Calculated properties

According to r²SCAN+U, Na$_2$Al$_2$O(BO$_3$)$_2$ in P312, #149 has a cell volume per atom of 11.8 Å³/atom. Experiment gives Na2Al2O(BO3)2 (P-31c) a volume of 11.78 Å³/atom (diffraction).

At the DFT (r2SCAN) level, Hg3Zn in P63/m shows a cell volume per atom of 22.9 Å³/atom.

According to vdW-DF-cx, AgAuBr$_2$ in C2/m, #12 has a cell volume per atom of 26.9 Å³/atom.

At the DFT-PBE level, rock-salt CaSe in Fm-3m (-1% biaxial strain in the (001) plane) shows a cell volume per atom of 26.1 Å³/atom.